First-principles data

Compound, Space group, Case, Functional, Remark, Result, experimental value
cobalt orthosilicate, "I-42d, #122", kelvin: 600, PBEsol+DMFT at 600 K, -, "minimum of the magnetic-ion character at the VBM and at the CBM (DMFT, 0 if gapless or if the gap is set by a wide band) 0.0 %; average long-lived magnetic moment of the Co atoms from DMFT 2.9 μ_B", -
3R-WS2, R3m, "sheet, 5 layers", DFT (LDA), doubtful, surface ionisation energy 5.05 eV, "WS2 (R3m): surface ionisation energy = 5.74 eV (film, 1 layer)"